Task: estimate the r²SCAN+rVV10 result for Ba<sub>6</sub>NP<sub>3</sub> (R-3).
Answer: V<sub>zz</sub>(P) 1.49 ×10²¹ V/m² and asymmetry parameter of the electric field gradient at P 0.64

Q: What does r²SCAN+rVV10 give for AgSe<sub>8</sub>Y<sub>5</sub> (F-43m)?
A: The hydrostatic pressure coefficient of the energy gap is -39.4 meV/GPa, the theoretical ∂E<sub>g</sub>/∂(ln V) is 2.27 eV, the theoretical dE_g^dir/d ln V is 2.27 eV and the incompressibility K is 57.7 GPa.

Task: estimate the HSE06 with spin-orbit coupling result for paraelectric antimony sulfide iodide (after r2SCAN+rVV10 structural relaxation).
Answer: theoretical band gap E<sub>g</sub> 2.03 eV
Experimentally, SbSI (Pnma) has a band gap of 1.89 eV (paraelectric orthorhombic Pnma, single crystal, 300 K, optical absorption spectroscopy).

Task: estimate the HSE06 hybrid DFT result for C<sub>9</sub>H<sub>10</sub>O<sub>3</sub> (P2<sub>1</sub>).
Answer: theoretical minimum direct band gap 4.61 eV and theoretical band gap with SOC 4.56 eV

Task: estimate the r²SCAN+U result for Mn<sub>2</sub>NiO<sub>24</sub>P<sub>6</sub>Ti<sub>3</sub> (R3).
Answer: per-atom electron population of the occupied Ni(3d) states 8.2, nickel 3d band centre (filled states only, valence band top at zero) -1.89 eV, per-atom electron population of the occupied Mn(3d) states 5.1, manganese 3d band centre (filled states only, valence band top at zero) -2.08 eV, per-atom electron population of the occupied Ti(3d) states 1.9 and titanium 3d band centre (filled states only, valence band top at zero) -4.63 eV

Task: estimate the DFT (PBEsol) result for ordered MgS<sub>0.6</sub>Se<sub>0.4</sub> (Cm) (under biaxial strain of +2.4% in the (001) plane, other dimensions fixed).
Answer: lowest q = 0 optical phonon frequency ν<sub>opt</sub> (minus sign if imaginary) 68.67 cm^-1, relative permittivity ε<sub>r</sub> (electronic contribution, averaged over directions) 4.412 and direction-averaged n(0) 2.100

Q: What does r2SCAN meta-GGA give for a (001)-oriented surface of BaNi<sub>2</sub>Zn (Pmma) (spin-unpolarized)?
A: The vacuum work function is 2.19 eV.

Q: What does r2SCAN meta-GGA give for a (001)-oriented surface of PdTi<sub>2</sub>V (P4/mmm) (top layer Pd, then Ti)?
A: The vacuum work function is 4.38 eV.

Task: estimate the r²SCAN with HSE06 band edges result for interstitial Cu in monoclinic Cu<sub>2</sub>S<sub>3</sub>Si.
Answer: spectral width of the emission at room temperature (h⁺ capture, initial q = -1) 0.33 eV

Q: What does PET-OMat-S+D3(BJ) (machine-learned potential) give for methylammonium hexafluorosilicate (C<sub>2</sub>H<sub>12</sub>F<sub>6</sub>N<sub>2</sub>Si) (C2/c)?
A: The lowest q = 0 optical phonon frequency ν<sub>opt</sub> (minus sign if imaginary) is 39.81 cm^-1.

Task: estimate the r²SCAN+rVV10 result for the (110) surface of Fe3Ge (Pm-3m).
Answer: vacuum work function 4.10 eV

Task: estimate the optPBE-vdW result for ordered Hf<sub>0.5</sub>Zr<sub>0.5</sub>STe (P3m1).
Answer: lowest q = 0 optical phonon frequency ν<sub>opt</sub> (minus sign if imaginary) 14.05 cm^-1

Task: estimate the HSE06 hybrid DFT result for Hg<sub>2</sub>S<sub>7</sub>Zn<sub>5</sub> (R3m).
Answer: electron band mass 0.20 m_0

Q: What does r2SCAN meta-GGA give for Cd<sub>2</sub>F<sub>9</sub>K<sub>3</sub>Na (P-3m1)?
A: The orbital-resolved DOS at E<sub>F</sub> for Cd 4d (eV⁻¹ per Cd atom) is 0.33 and the orbital-resolved DOS at E<sub>F</sub> for F 2p (eV⁻¹ per F atom) is 0.25.

Task: estimate the r²SCAN+U+rVV10 result for Ge<sub>2</sub>I<sub>6</sub>V (C2/m).
Answer: theoretical band gap E<sub>g</sub> 2.07 eV

Task: estimate the r²SCAN+rVV10 result for AsGaSeSi (P3m1).
Answer: layer height h from lowest to highest nucleus 4.61 angstrom, relaxation strain of the exfoliated layer -0.2 %, center-to-center distance between adjacent layers in the bulk 7.94 angstrom and distance of closest approach between atoms of different layers 3.97 angstrom